Computed values

O3-NaRhO2, point defect Na_i; HSE06 (remark: further charges may be stable); ε(1+/0) − E_v: 2.35 eV; E_c − ε(1+/0): 0.86 eV
Ba2NBr [R-3m]; r²SCAN+rVV10; closest Ba–N contact distance: 2.79 Å; closest Ba–Br contact distance: 3.43 Å
Pb(OH)Cl [C2/m], C on O's site; DD-RSH-CAM (remark: further charges may be stable); ε(4+/3+) − E_v: 1.57 eV; E_c − ε(4+/3+): 3.04 eV; ε(3+/2+) − E_v: 1.85 eV; E_c − ε(3+/2+): 2.76 eV; ε(2+/1+) − E_v: 2.30 eV; E_c − ε(2+/1+): 2.31 eV
Pt7Cu [Fm-3m]; r²SCAN; pressure derivative of the highest mode frequency: 2.1 cm-1/GPa; mode Grüneisen parameter γ of the highest optical phonon: 2.63; minimum Grüneisen coefficient of vibrational modes with wavenumbers of at least 50 cm-1: 1.7; K: 260 GPa
SiP2O7 [C2/c]; HSE06; calculated minimum vertical gap between the valence and conduction bands: 8.04 eV
Na5BiSe4 [Immm]; r²SCAN+rVV10 shifted to the HSE06 gap; calculated absorption onset energy minus bandgap: 0.23 eV; E_onset (direct absorption, α = 10/μm): 2.84 eV; linear absorption coefficient (direct transitions, 589 nm): 0.00 per μm; ideal solar cell efficiency η (thickness L = 0.5 μm, direct absorption): 17.1 %
Sr2CaMgCu4As4 [C2/m], lattice fixed to that of Sr2CaMgCu4P4; r²SCAN; average DOS within approximately ±0.4 eV of the Fermi level: 0.119 states/eV per atom
Na3V(BO3)(PO4) [P21/m]; r²SCAN+U; energy above the ground-state hull: 20 meV per atom; crystallographic density D_x: 3.01 g/cc
CsMo3Te3 [P63/m]; r²SCAN+rVV10; occupation n_5p per Te atom: 4.5; occupied Te 5p band center relative to the Fermi level: -3.48 eV
Mn(CO3)2 [R-3]; r²SCAN+U+rVV10; electron effective mass m*: 11.00 m₀
clinopyroxene LiGe2VO6; HSE06; largest magnitude of the magnetisation integrated over one V-centred atomic sphere: 1.50 μB [observed: ordered moment 1.14 μB (for V, roughly, by neutron diffraction)]
Hf3Zr3MnBi2 [P-62m]; r²SCAN; shear modulus of elasticity: 56.0 GPa; E: 143 GPa; Poisson coefficient: 0.27; crystallographic density D_x: 10.6 g/cc; bulk modulus (K): 103 GPa; universal anisotropy index A^U: 0.48
MgIn2Sb2Te [Cmc21]; r²SCAN+rVV10; cell volume per atom: 34.5 Å³/atom
MgMnF6 [R-3], double counting: following, bands: pbesol, kelvin: 1000; PBEsol+DMFT at 1000 K; proportion of states on the magnetic ions at the poorer edge of the DMFT band gap, defined as 0 if the gap is absent or set by a broad band: 76 %
Ti32C24ON8 [Cm], spin-restricted; r²SCAN; cell volume per atom: 9.9 Å³/atom
ZnBeO2 [I-42d], calculated at 300 K; r²SCAN; κ_ph ∥ a: 28 W m⁻¹ K⁻¹; LTC along the b-axis: 28 W m⁻¹ K⁻¹; lattice thermal conductivity along [001]: 24 W m⁻¹ K⁻¹
RbBe2P3O10 [C2/c], point defect H_i, in the growth environment that most promotes this defect; r²SCAN with HSE06 band edges; defect formation energy E^f for a mid-gap Fermi level: 1.67 eV
MgFeV(P2O7)2 [P1], calculated at 600 K; r²SCAN+U; κ_ph: 1.8 W m⁻¹ K⁻¹; monoisotopic lattice thermal conductivity: 1.8 W m⁻¹ K⁻¹; lattice thermal conductivity of a polycrystal with 100 nm grains: 1.6 W m⁻¹ K⁻¹; thermal diffusivity α (lattice only): 0.63 mm²/s; isochoric volumetric heat capacity: 2.86 MJ/(m³ K); heat-capacity-weighted anharmonic linewidth (% of frequency): 4.6
V2O2(AsO4) [P212121]; r²SCAN+U; occupation n_3d per V atom: 3.0; occupied V 3d band center relative to the valence band maximum: -3.04 eV; occupation n_4s per As atom: 0.5; occupied As 4s band center relative to the valence band maximum: -10.64 eV; occupation n_4p per As atom: 1.1; occupied As 4p band center relative to the valence band maximum: -6.93 eV
Ca5Au4Ga [P4/mmm]; r²SCAN; Re ε_r at 633 nm wavelength: -6.7; optical dielectric constant (imaginary part, 633 nm): 4.6
C12H14BiBr5N2 [P21]; r²SCAN+rVV10; electron effective mass along a: 2.1 m₀; b-axis electron effective mass: 5.2 m₀; out-of-plane (⊥ ab) electron effective mass m*: 14 m₀
BaAu2Sn2 [I4/mmm]; r²SCAN; wavelength of the reflectance dip: 720 nm; minimum reflectance of the dip: 47 %
Ca2Al2O5 [Fmmm]; r²SCAN; one-dimensional r.m.s. amplitude of vibration of calcium atoms at 298 K: 0.077 Å; one-dimensional r.m.s. amplitude of vibration of aluminum atoms at 298 K: 0.070 Å; one-dimensional r.m.s. amplitude of vibration of oxygen atoms at 298 K: 0.076 Å
rippite (KNbSi2O7); r²SCAN; m_n* parallel to the (001) plane: 1.1 m₀; electron effective mass along [001]: 35 m₀